Calculated properties

crystal & symmetry & case & theory & result & measured \\
\hline
CsCl-type RuTi & - & at 1.5 GPa & PBE & volume 14.5 Å³/atom & RuTi (Pm-3m) at ambient pressure: volume = 14.42 Å³/atom (diffraction) \\
PtNiTe2 & R-3m & - & r2SCAN & density ρ 9.60 g/cc; E_coh 3.97 eV atom⁻¹; D(EF) 0.46 per eV per atom & - \\
Tl4Rb2O7 & P-31m & - & r2SCAN & density ρ 8.15 g/cc; signed distance to the hull of all other phases (positive above) 20 meV/atom; E_coh 3.24 eV atom⁻¹ & - \\
CdAg2Pd & I4/mmm & - & PBEsol & volume 16.6 Å³/atom & - \\
ZnPt2 & I4/mmm & (105) facet & PBE & work function Φ 5.21 eV & - \\
Al2OsRu & P4/mmm & - & LDA & volume 13.0 Å³/atom & - \\
AuLuPbS3 & Cmc2_1 & - & rev-vdW-DF2 & density ρ 7.78 g/cc & - \\
CdKI3 & Cmcm & - & vdW-DF3-opt2 & calculated Eg (direct) 1.63 eV & - \\
AlLiP2Se6 & P312 & - & HSE06 & calculated energy gap 2.57 eV & - \\
VZn3 & Pm-3m & at 4 GPa & PET-OMAD-S (machine-learned potential) & longitudinal acoustic velocity (polycrystalline average) 5.484 km/s; transverse elastic wave velocity in the polycrystal 3.025 km/s; θD from the mean sound velocity 428.0 K & - \\
Fe6Sr5O18 & Immm & - & r2SCAN & density ρ 5.40 g/cc; signed distance to the hull of all other phases (positive above) 71 meV/atom; E_coh 5.09 eV atom⁻¹; D(EF) 0.18 per eV per atom & - \\
ZnBeS2 & P3m1 & +2% uniaxial strain along [0001], other dimensions held & rSCAN & effective mass of electrons 0.51 mₑ & - \\
C2HN3Cl4 & P1 & - & r²SCAN+D3 & density ρ 1.77 g/cc & - \\
MgSr3O4 & Pm-3m & - & PBEsol & density ρ 4.728 g/cc; mean nearest-neighbour (NN) spacing 2.489 Å; lattice parameter a 4.978 Å; Sr–neighbour distance averaged over the 6 closest atoms 2.489 Å; Mg–neighbour distance averaged over the 6 closest atoms 2.489 Å & - \\
KCsF2 & Fd-3m & - & r2SCAN & formation energy per atom -2.87 eV atom⁻¹ & - \\
TiNi2Ag2O5 & Pm & - & r²SCAN+U & net magnetization 0.00 μ_B/atom & - \\
AlKICl3 & P2_1/c & - & r2SCAN & density ρ 2.44 g/cc; signed distance to the hull of all other phases (positive above) 15 meV/atom; E_coh 3.40 eV atom⁻¹ & - \\
Li–O in 4 nm of Ga23In13N36 & - & - & VASP (HSE06 on PBE+U geometries) & defect level (VBM = 0) 0.6987 eV; capture barrier for electrons 0.160 eV; log₁₀ τ_SRH -7.71 s; log₁₀ η_int at 10 A/cm² 0.956 % & - \\
Ca2C & P4/mmm & - & r2SCAN & net magnetization 0.00 μ_B/atom & - \\
SrLuCuSe3 & Cmcm & - & r²SCAN+rVV10 & shear modulus G 26 GPa; E-modulus 67 GPa & - \\
NiLa4Sb2As2 & P6_3/mmc & - & r2SCAN & density ρ 6.43 g/cc; signed distance to the hull of all other phases (positive above) 32 meV/atom; E_coh 4.93 eV atom⁻¹; D(EF) 0.20 per eV per atom & - \\
HfPbBa2O6 & P4/mmm & - & r2SCAN & effective mass of electrons 0.18 mₑ & - \\
VNa2O2N & Cmc2_1 & - & r²SCAN+rVV10 & density ρ 2.84 g/cc; signed distance to the hull of all other phases (positive above) -9 meV/atom; E_coh 4.84 eV atom⁻¹ & - \\
cubic perovskite RbHgF3 & Pm-3m & - & r2SCAN & net magnetization 0.00 μ_B/atom & - \\